{"formula": "cinnabar-type cadmium(II) telluride", "case": "vanadium-on-cadmium substitution, 1 out of 12", "xc": "DFT (r2SCAN)", "lattice constant a [Å]": 4.484, "lattice constant c [Å]": 10.49, "mean distance from the doped site to its 4 nearest neighbours [Å]": 2.898, "change in volume per atom [%]": -2.901}
{"formula": "Ti4O7", "sg": "P-1", "measured": "a = 5.593 Å (X-ray diffraction, on the paper's own axes)", "xc": "AM05", "lattice constant a [Å]": 5.565, "lattice constant b [Å]": 6.862, "lattice constant c [Å]": 7.109, "cell angle α [degrees]": 64.06, "cell angle β [degrees]": 71.04, "cell angle γ [degrees]": 75.17}